Simulation summary

Compound  Symmetry  System  Theory  Remark  Result  measured
NaSeCN  R3m  -  hybrid DFT (HSE06)  -  computed E_g 4.1 eV  -
Tl₂MoO₄  Pna2₁  -  hybrid DFT (HSE06)  -  computed minimum direct band gap 4.21 eV; computed energy gap including spin-orbit interaction 3.79 eV  -
trigonal Mg₃Sb₂  -  +2% uniaxial strain along [11-20]  DFT (PBEsol)  without LO-TO splitting  highest-frequency Γ mode without LO–TO splitting 243 cm^-1  -
LiF₂  C2/m  -  HSE06, on the structure from r²SCAN+rVV10, of the electrons alone, at long wavelengths  -  n (HSE06) 1.430; birefringence Δn calculated with HSE06 0.370  -
RhO₂  P4₂/mnm  -  DFT (PBEsol)  -  density 7.295 g cm⁻³; mean nearest-neighbor separation 1.939 Å; unit-cell edge length a 4.466 Å; unit-cell edge length c 3.078 Å; avg. NN distance at the Rh site (6 neighbors) 1.955 Å  density 7.2 g/cm³ (tetragonal, 298 K), a = 4.487, c = 3.089 Å (powder X-ray diffraction)
half-Heusler HfNiSi  -  -  DFT (PBEsol)  -  computed E_g^dir 1.077 eV  -
TaWFeB₂  Cmmm  -  PBEsol with spin-orbit coupling, self-consistent  -  self-consistent PBEsol magnetocrystalline anisotropy constant K 4.32 MJ/m³; E_MCA per magnetic atom (self-consistent PBEsol+SOC) 1.46 meV  -
MnPtAs  Pmmn  -  DFT (r2SCAN)  -  density 10.76 g cm⁻³; energy above the lowest-energy combination of other phases 279 meV atom⁻¹; cohesion energy 4.28 eV/atom; N(E_F) 0.38 per eV per atom  -
rock-salt InN  Fm-3m  -  DFT (PBE)  -  volume per atom 13 Å^3/atom  InN (P63mc): volume 15.39 Å³/atom (diffraction)
ZrRuN  P4/nmm  -  DFT (PBEsol)  -  average DOS within approximately ±0.2 eV of the Fermi level 0.935 states/eV per atom; degree of spin polarisation around E_F 9.01 %; largest on-site spin moment 0.324 Bohr magnetons; directionally averaged bare plasma frequency 4.619 eV; in-plane Drude plasma frequency 5.476 eV; intraband plasma energy for polarisation parallel to the c axis 2.013 eV  -
ordered InP₀.₅As₀.₅  R3̄m  -  GFN1-xTB (tight binding)  -  B_0 96 GPa  -
RuNbO₄  Cmmm  +0.8% biaxial strain in the (100) plane  DFT (PBE)  -  average DOS within approximately ±0.2 eV of the Fermi level 0.594 states/eV per atom; degree of spin polarisation around E_F -49.84 %; largest on-site spin moment 0.653 Bohr magnetons; E_strain 2.139 meV atom⁻¹; average in-plane normal stress (+ tensile, − compressive) 3.776 GPa  -
Ta₂Si  I4/mcm  at 4 GPa  DFT (r2SCAN)  -  c-axis resistivity–mean free path product 15.31 10⁻¹⁶ Ω m²  -
Sr₂RuH₆  Fm3̄m  -  hybrid DFT (HSE06)  -  computed E_g 3.6 eV  -
Rb₃In₂As₃  P6̄2m  -  r²SCAN+rVV10  -  computed E_g 0.7 eV  -
SrHgO2  R-3m  -  r²SCANh  -  formation energy from the elements -1.8 eV/atom  -